DFT results

1. CuAl2-type iron distannide (FeSn2): PBEsol+DMFT electronic specific heat coefficient C_el/T 42.75 mJ/(mol K²)
2. YbNi2Si2 (I4/mmm): DFT-r2SCAN energy above the ground-state hull 0.0 meV/atom, crystal binding energy relative to isolated atoms 4.91 eV atom⁻¹, DOS at E_F 1.10 per eV per atom, unrenormalized Sommerfeld coefficient γ_0 12.90 mJ/(mol K²), crystallographic density D_x 7.85 g/cm³, SOC-corrected formation energy -0.787 eV atom⁻¹
3. cubic MgZrIrGa (No. 216): DFT-r2SCAN lowest Γ-point phonon frequency excluding acoustic modes (imaginary reported as negative) 136.0 1/cm, average linear thermal expansion coefficient at 300 K 10.18 10⁻⁶/K, Grüneisen constant γ at 300 K 1.976, C_p at 300 K 94.16 J/(mol K), entropy at 298.15 K 127.56 J/(mol K)
4. tetragonal PtRh4 (No. 87): PBEsol+DMFT electronic specific heat coefficient C_el/T 19.310 mJ/(mol K²)
5. cubic RhPtAgAl (No. 216): PBEsol+DMFT electronic specific heat coefficient C_el/T 5.496 mJ/(mol K²)
6. tetragonal CaScZrIr2 (No. 119): DFT-r2SCAN energy above the ground-state hull 56 meV/atom, crystal binding energy relative to isolated atoms 5.99 eV atom⁻¹, DOS at E_F 0.49 per eV per atom, unrenormalized Sommerfeld coefficient γ_0 5.80 mJ/(mol K²), crystallographic density D_x 8.48 g/cm³, SOC-corrected formation energy -0.766 eV atom⁻¹
7. monoclinic LuBiO4 (No. 15): DFT-r2SCAN vib. entropy (50 K) 12.0 J/(mol K), vib. entropy (100 K) 39.0 J/(mol K), vib. entropy (200 K) 91.2 J/(mol K), vib. entropy (298 K) 135.0 J/(mol K), vib. entropy (600 K) 226.8 J/(mol K), vib. entropy (1000 K) 300.0 J/(mol K)
8. monoclinic Cu2RhO2(SeO4) (No. 15): DFT-r2SCAN energy above the ground-state hull 135 meV/atom, crystal binding energy relative to isolated atoms 3.98 eV atom⁻¹, DOS at E_F 0.45 per eV per atom, unrenormalized Sommerfeld coefficient γ_0 10.6 mJ/(mol K²), crystallographic density D_x 6.07 g/cm³
9. cubic CuBeCr4S8 (No. 216): DFT-r2SCAN energy above the ground-state hull 13 meV/atom, crystal binding energy relative to isolated atoms 4.22 eV atom⁻¹, DOS at E_F 0.45 per eV per atom, unrenormalized Sommerfeld coefficient γ_0 14.8 mJ/(mol K²), crystallographic density D_x 3.82 g/cm³
10. tetragonal Pd5GaSi (No. 123): DFT-r2SCAN energy above the ground-state hull 35 meV/atom, crystal binding energy relative to isolated atoms 4.59 eV atom⁻¹, DOS at E_F 0.29 per eV per atom, unrenormalized Sommerfeld coefficient γ_0 4.76 mJ/(mol K²), crystallographic density D_x 10.02 g/cm³
11. orthorhombic BaSrAg5Al5 (No. 38): DFT-r2SCAN energy above the ground-state hull 6 meV/atom, crystal binding energy relative to isolated atoms 3.30 eV atom⁻¹, DOS at E_F 0.35 per eV per atom, unrenormalized Sommerfeld coefficient γ_0 10.0 mJ/(mol K²), crystallographic density D_x 5.73 g/cm³
12. rhombohedral silver indium disulfide (AgInS2) (No. 166): DFT-r2SCAN constant-volume heat capacity at 50 K 38.8 J/(mol K), constant-volume heat capacity at 100 K 68.4 J/(mol K), constant-volume heat capacity at 200 K 89.2 J/(mol K), constant-volume heat capacity at 298 K 94.8 J/(mol K), constant-volume heat capacity at 600 K 98.4 J/(mol K), constant-volume heat capacity at 1000 K 99.2 J/(mol K)
13. tetragonal ZrMoN (No. 129): DFT-r2SCAN energy above the ground-state hull 27 meV/atom, crystal binding energy relative to isolated atoms 6.65 eV atom⁻¹, DOS at E_F 0.39 per eV per atom, unrenormalized Sommerfeld coefficient γ_0 2.73 mJ/(mol K²), crystallographic density D_x 8.27 g/cm³
14. Ni4Se3O (I-42m): PBEsol+DMFT electronic specific heat coefficient C_el/T 33.488 mJ/(mol K²)
15. L12 Ni3Sn (No. 221): PBEsol+DMFT electronic specific heat coefficient C_el/T 9.144 mJ/(mol K²); vs measured: Ni3Sn (P63/mmc): Sommerfeld coefficient 9 mJ/(mol K²) (from the heat capacity, on a polycrystal)
16. Zr2FeNiSb2 (R3m): DFT-r2SCAN constant-volume heat capacity at 50 K 31.2 J/(mol K), constant-volume heat capacity at 100 K 87.6 J/(mol K), constant-volume heat capacity at 200 K 129.0 J/(mol K), constant-volume heat capacity at 298 K 139.8 J/(mol K), constant-volume heat capacity at 600 K 147.0 J/(mol K), constant-volume heat capacity at 1000 K 148.8 J/(mol K)